First-principles data

InBa2SbSe5(100) surface [Cmc21, orthorhombic], top layer InBa2SbSe5, then InBa2SbSe5, from the bulk band edges / HSE / surface ionization potential (IP): 4.76 eV
Ga2Ru2Y [I4/mmm, tetragonal] / r²SCAN / EFG V_zz (Y): 2.84 ×10²¹ V/m² / Y quadrupolar asymmetry parameter η_Q: 0.00
beryllium substituted for germanium or silicon at the interface of Ge grown on Si(110), 1.59×10¹⁴ cm⁻² / HSE / solute segregation energy ΔE_seg referenced to a bulk-like site in Si: -1.21 eV / solute segregation energy ΔE_seg referenced to a bulk-like site in Ge: 0.17 eV / transfer energy from bulk Si to bulk Ge: -1.38 eV
orthorhombic lanthanum indium oxide [Pnma, orthorhombic], point defect V_In / r2SCAN with HSE06 band edges / unpaired-electron count n_unp at a net charge of +3: 0.00 / unpaired-electron count n_unp at a net charge of +2: 1 / unpaired-electron count n_unp at a net charge of +1: 0.00 / unpaired-electron count n_unp at a net charge of -2: 1 / unpaired-electron count n_unp at a net charge of -3: 0.00
LaGa2Al3 [C2/m] / r²SCAN (remark: metallic, and in good metals electrons carry most of the heat) / B/G ratio: 2.92 / longitudinal sound velocity: 4.66 km s⁻¹ / shear-wave speed c_s: 2.26 km s⁻¹ / average sound velocity: 2.54 km s⁻¹ / Θ_D: 278 K / glass limit of κ_lat: 0.69 W m-1 K-1
Na4V2P3O12 [Cc, monoclinic] / r2SCAN+U / electronic DOS at the Fermi energy: 0.27 per eV per atom
GaTi6C4 [Cmcm, orthorhombic] / r²SCAN / Drude plasma frequency: 3.14 eV / r.m.s. Fermi speed: 3.27 ×10⁵ m/s / bulk resistivity × electron mean free path: 17.5 ×10⁻¹⁶ Ω m² / ħω_p,min: 2.45 eV / highest plasma frequency ω_p in any direction: 3.87 eV / product of resistivity and electron mean free path along the most favourable axis: 12.7 ×10⁻¹⁶ Ω m²
IrBaTeO6 [P312, trigonal] / r²SCAN / elastic tensor component C11: 199 GPa / elastic tensor component C12: 113 GPa / elastic tensor component C13: 55.7 GPa / elastic tensor component C33: 112 GPa / elastic tensor component C44: 34.8 GPa / elastic tensor component C15: -14.7 GPa
Ti8Si [P-3m1] / r²SCAN / atomic volume: 16.4 Å³/atom
Heusler Pd2LiGe [Fm-3m, cubic] / r²SCAN (remark: metallic, and in good metals electrons carry most of the heat) / B/G ratio: 4.02 / longitudinal sound velocity: 4.50 km s⁻¹ / shear-wave speed c_s: 1.95 km s⁻¹ / average sound velocity: 2.20 km s⁻¹ / Θ_D: 274 K / glass limit of κ_lat: 0.82 W m-1 K-1; vs experiment: Debye temperature = 244 K (from the heat capacity's T³ term, on a polycrystal)
TiPa8S17 [C2/m, monoclinic] / r²SCAN / electronic DOS at the Fermi energy: 0.33 per eV per atom
rhombohedral tetraaluminium tricarbide, sheared by +5.4% between the [0001] and [11-20] axes / rVV10 / total energy per atom referenced to zero strain: 11.20 meV per atom / τ_shear: 5.637 GPa
BiTiS2 [P-6m2, hexagonal] / HSE (remark: without LO-TO splitting) / highest optical phonon frequency at Γ: 408 1/cm
Ir4Rh2RuCo [P2/m, monoclinic], Mössbauer signal from 99Ru nuclei / r²SCAN / isomer shift (IS) at the Ru site relative to Ru metal: -0.10 mm/s / Ru quadrupole coupling constant: -0.14 mm/s / EFG V_zz (Ru): -1.79 ×10²¹ V/m² / Ru quadrupolar asymmetry parameter η_Q: 0.70
La2Rh [Cmcm] / r²SCAN / average Bader volume of La: 27.8 Å³ / average Bader volume of Rh: 32.0 Å³
Al4InN5(100) surface [I-4, tetragonal], 10.6-Å-thick slab / MGGAC / surface ionization potential (IP): 6.19 eV
C8H14CoO12 [P-1, triclinic] / r2SCAN+U+rVV10 / convex hull distance ΔE_hull: 120 meV per atom / density: 2.01 g cm⁻³
NbBiCa2O6 [Cmc21, orthorhombic] / r²SCAN (remark: without LO-TO splitting) / highest optical phonon frequency at Γ: 843 1/cm
IrCoLaGe2 [I-4m2, tetragonal] / GGA-PBEsol / N(E) within ~0.2 eV of E_F: 0.544 states/eV per atom / Voigt–Reuss–Hill shear modulus: 75.47 GPa / Hill-averaged Young's modulus: 190.9 GPa / second-order elastic constant C11: 226.6 GPa / second-order elastic constant C12: 96.22 GPa / second-order elastic constant C13: 98.41 GPa
PdKO6Br [P312, trigonal] / GGA-PBEsol / second-order elastic constant C33: 55.33 GPa / second-order elastic constant C44: 15.19 GPa / VRH Poisson's ratio: 0.290 / polycrystalline longitudinal sound velocity: 4.904 km s⁻¹ / aggregate shear-wave velocity V_S: 2.666 km s⁻¹ / Debye temperature from elastic constants: 363.2 K
beta-Ca2SiO4 [P21/c], (100) surface / r²SCAN / surface ionization potential (IP): 6.10 eV
Ba3RhC3N3 [P63/m, hexagonal], hole-type charge carriers / HSE06 + SOC / 300 K Seebeck coefficient when doped to 1e+18 carriers per cubic centimeter: 684 uV/K / 300 K Seebeck coefficient when doped to 1e+19 carriers per cubic centimeter: 486 uV/K / 300 K Seebeck coefficient when doped to 1e+20 carriers per cubic centimeter: 288 uV/K / 300 K Seebeck coefficient when doped to 1e+21 carriers per cubic centimeter: 91 uV/K
AlBa2H7 [C2/c, monoclinic] / r²SCAN / rms atomic displacement of barium per Cartesian direction at 298 K: 0.105 angstrom / rms atomic displacement of aluminum per Cartesian direction at 298 K: 0.103 angstrom / rms atomic displacement of hydrogen per Cartesian direction at 298 K: 0.169 angstrom
BaCaSe2 [P4/nmm] / r2SCAN+rVV10 / effective hole mass parallel to the ab plane: 0.70 mₑ / effective mass of holes in the c direction: 1.9 mₑ